Calculated properties

| Formula | Space group | Case | Functional | Result | experimental value |
|---|---|---|---|---|---|
| rock-salt SnAs | Fm-3m | at 1.5 GPa | DFT (r2SCAN) | electron-phonon coupling constant λ 0.494; electron mean free path (EMFP) at room temperature 11.74 nm | SnAs (NaCl-type (rock salt), Fm-3m) at ambient pressure: electron–phonon coupling constant 0.7 (by McMillan's formula, heat capacity with McMillan formula) |
| Ta$_2$O$_3$I$_4$ | R3, No. 146 | - | DFT (r2SCAN) | enthalpy of formation -1.69 eV per atom | - |